Computed values

formula & space group & case & functional & remark & result & experiment \\
\hline
Ir2 Mg3 Pd1 Y3 & P-62m & (10-10) face, terminated by half a plane of YMgPd, with Mg beneath & r2SCAN & - & work function Φ 3.13 eV & - \\
Hf3 Li4 Mg24 O40 Zn8 & P1 & - & HSE06 & - & calculated electronic band gap 4.87 eV & - \\
MgGa2Te4 & P-42m & - & LDA & doubtful: it includes the strain energy of another functional's geometry & formation energy per atom -0.40 eV/atom & - \\
ordered GaAs0.25P0.75 & P-43m & Ga vacancy (VGa) & r2SCAN with HSE06 band edges & further charges may be stable & number of unpaired electrons (q = +3) 0.00; number of unpaired electrons (q = +1) 0.00; number of unpaired electrons (q = -2) 1; number of unpaired electrons (q = -3) 0.00 & - \\
La2 Mg5 Sc1 & I4/mmm & - & r2SCAN & - & K 37.7 GPa & - \\
Pt1 Se8 Sn2 V1 & P3m1 & - & r2SCAN+rVV10 & - & atomic volume 23.6 Å³ per atom & - \\
AgSn2As3 & Cc & electrons & r2SCAN+SOC & The undoped crystal's own electrons and holes change the coefficient by 10 μV/K or more up to 10¹⁹ per cm³ at 300 K, up to 10²⁰ at 600 K and up to 10²⁰ at 900 K, and the second set's often at heavier doping and lower temperature too. Those values, of which some even have their sign reversed, hang on the overlap, and on giving electrons and holes the same relaxation time. r2SCAN can close a real gap. HSE06 gives these bands a gap of 0.04 eV & Seebeck coefficient S at T = 600 K and doping concentration 1e+18 cm⁻³ -29 uV/K; Seebeck coefficient S at T = 600 K and doping concentration 1e+19 cm⁻³ -49 uV/K; Seebeck coefficient S at T = 600 K and doping concentration 1e+20 cm⁻³ -117 uV/K; Seebeck coefficient S at T = 600 K and doping concentration 1e+21 cm⁻³ -50 uV/K & - \\
C16H13ClO3 & P-1 & - & r2SCAN+rVV10 & - & atomic volume 9.7 Å³ per atom & - \\
MnP-type NiSi & - & -1% biaxial strain parallel to (100) & PBEsol & - & calculated electronic band gap 0.00 eV & unstrained NiSi (Pnma): band gap = 0 eV (a metal, no gap) \\
Ba1 Pt2 Sn2 & P4/nmm & - & r2SCAN & - & average QTAIM charge of Ba 1.31 e; average QTAIM charge of Pt -1.18 e; average QTAIM charge of Sn 0.53 e & - \\
GaB4P5 & R3m & - & MS-B86bl & doubtful: it includes the strain energy of another functional's geometry & formation energy per atom -0.30 eV/atom & - \\
Ag1 F3 Zn1 & R-3c & hole carriers & r2SCAN+SOC & The holes are so heavy that they may hop rather than move in bands, which the calculation assumes & Seebeck coefficient S at T = 900 K and doping concentration 1e+18 cm⁻³ 950 uV/K; Seebeck coefficient S at T = 900 K and doping concentration 1e+19 cm⁻³ 752 uV/K; Seebeck coefficient S at T = 900 K and doping concentration 1e+20 cm⁻³ 553 uV/K; Seebeck coefficient S at T = 900 K and doping concentration 1e+21 cm⁻³ 354 uV/K & - \\
Pd1 Se1 Y2 & Cmcm & - & r2SCAN & - & average QTAIM charge of Y 1.70 e; average QTAIM charge of Pd -1.80 e; average QTAIM charge of Se -1.60 e & - \\
Al1 Ga2 Ta1 & I-4m2 & - & r2SCAN & - & electrical resistivity at 300 K 27.0 μΩ·cm & - \\
In4SbPBi2 & I-4 & - & PBEsol & - & formation energy per atom -0.02 eV/atom & - \\
Co1 Fe3 & P4/nmm & - & EAM (force field) & - & Voigt–Reuss–Hill shear modulus 74.69 GPa; isotropic Young's modulus in the Voigt–Reuss–Hill (VRH) scheme 196.7 GPa; single-crystal elastic constant C11 224.8 GPa; single-crystal elastic constant C12 155.5 GPa; single-crystal elastic constant C13 155.3 GPa; single-crystal elastic constant C33 226.4 GPa & - \\